First-principles data

crystal, space group, case, method, remark, result, experiment
tetragonal La2CuN2F2, No. 139, at 600 K, DFT (r2SCAN), -, cubic forces at classical thermal displacements percent of harmonic 26; four phonon percent of heat carrying phonons scattering 15; tunnelling percent of conductivity 15, -
α-GeS, -, (100)-oriented surface, r2SCAN+rVV10, -, surface semilocal electron affinity 3.67 eV; surface semilocal ionisation energy 4.97 eV, "GeS (Pnma): surface electron affinity = 4.11 eV (photoemission ionisation energy minus band gap); GeS (orthorhombic (GeS-type, Pnma)): surface ionisation energy = 5.7 eV (photoemission)"
tetragonal AlRh2Ni, No. 123, -, HISS, -, computed band gap 0.0 eV, -
monoclinic C11H16O2, No. 4, -, r2SCAN+rVV10, -, nearest neighbours (C–H) 1.09 Å; nearest neighbours (C–O) 1.22 Å, -
monoclinic Mn5SnO12, No. 12, -, r2SCAN+U+rVV10, -, bulk over shear modulus 1.49; longitudinal sound speed 5.46 km/s; transverse sound speed 3.25 km/s; mean sound speed 3.60 km/s; Debye temperature 484 K; minimum lattice thermal conductivity 1.4 W/(m K), -
Ba3Hf2O5S2, I4/mmm, electrons, HSE06 + SOC, -, Seebeck coefficient at 900 K (doping 1e+18 per cm³) -680 μV/K; Seebeck coefficient at 900 K (doping 1e+19 per cm³) -482 μV/K; Seebeck coefficient at 900 K (doping 1e+20 per cm³) -287 μV/K; Seebeck coefficient at 900 K (doping 1e+21 per cm³) -125 μV/K, -
Sr5As2OS, P4/mmm, "(001) surface, ending in Sr over As and, on the other side, ending in SrS over Sr", r2SCAN+rVV10, -, mean surface energy 0.60 J/m²; filled surface states above valence top 0.16 eV; mean tensile surface stress averaged over directions 1.0 N/m, -
rhombohedral ordered GaP0.75As0.25, No. 160, -, r2SCAN+D3(BJ), -, hole mass (harmonic mean over directions) 0.211 m_e, -
RhPd2Al2, Cmmm, -, DFT (r2SCAN), -, reflectance (450 nm) 45 %; reflectance (550 nm) 50 %; reflectance (633 nm) 54 %; reflectance (650 nm) 55 %, -
hexagonal Sn2CGe, No. 186, -, hybrid DFT (HSE06), -, formation energy 0.7 eV per atom, -
lead (111)/lead tungstate (101), -, -, r2SCAN+rVV10, this method failed a lab check: a work of adhesion's change between two substrates, work of separation 0.35 J/m²; work of adhesion (at most twice the metal's surface energy) 0.35 J/m²; contact angle 105 degrees, -
orthorhombic LaLuSc2O6, No. 31, temperature: 300, "Boltzmann equation in PET-MAD, on a structure that the potential relaxed and DFT didn't", -, lattice thermal conductivity in its best direction at 300 K by the Boltzmann equation in a learned potential 4.83 W/(m K); lattice thermal conductivity in its worst direction at 300 K by the Boltzmann equation in a learned potential 3.15 W/(m K); ratio of the best direction's lattice thermal conductivity to the worst's at 300 K by the Boltzmann equation in a learned potential 1.53; mean lattice thermal conductivity with one isotope of each element at 300 K by the Boltzmann equation in a learned potential 3.90 W/(m K), -
argutite (GeO2), -, arsenic–nitrogen complex (As(Ge)–N(O)), PBE0, -, binding energy (positive if they attract) (As_Ge(+1) + N_O(0) → As_Ge–N_O(+1)) 0.18 eV; binding energy (positive if they attract) (As_Ge(+1) + N_O(-1) → As_Ge–N_O(0)) 0.88 eV, -
hexagonal Ni3In, No. 194, -0.8% uniaxial strain along [1-100], DFT-LDA, -, net magnetic moment 0.1 μB per atom, -
triclinic C12H10N10Zn, No. 2, -, r2SCAN+rVV10, -, computed least direct gap 3.45 eV, -
monoclinic ordered Mg0.5Hg0.5O, No. 15, -, DFT (r2SCAN), -, rms displacement along one axis at 0 K (Mg) 0.052 Å; rms displacement along one axis at 0 K (Hg) 0.032 Å; rms displacement along one axis at 0 K (O) 0.056 Å, -